Simulation summary

rigid-ion Morse (force field) run on cubic strontium stannate finished: V/N = 13.5 Å3/atom; vs expt.: SrSnO3 (Pnma): volume = 13.07 Å³/atom (diffraction)
r2SCAN meta-GGA run on InGaAsP (Pmm2) finished: V/N = 24.2 Å3/atom
r2SCAN meta-GGA run on CaBeO2 (P3121) finished: V/N = 10.5 Å3/atom
r2SCAN meta-GGA run on YAlSe3 (Pnma) finished: V/N = 23.9 Å3/atom
DFT (PBEsol) run on yavapaiite-type BaHfP₂O₈, +1.5% [001] uniaxial strain finished: V/N = 14.9 Å3/atom
optB86b-vdW run on Al₂Ge (P3̄m1) finished: V/N = 17.3 Å3/atom
PBE+U run on RbFeAlF₆ (Imma) finished: V/N = 14.9 Å3/atom
r2SCAN meta-GGA run on Fr2AmF8 (I4/mmm) finished: V/N = 26.5 Å3/atom